HSE06+D3 predicts that LiYO2 [P4/nmm] has a mean atomic volume of 12.1 A^3/atom. Experiment gives LiYO2 (P21/c) a volume of 12.87 Å³/atom (diffraction).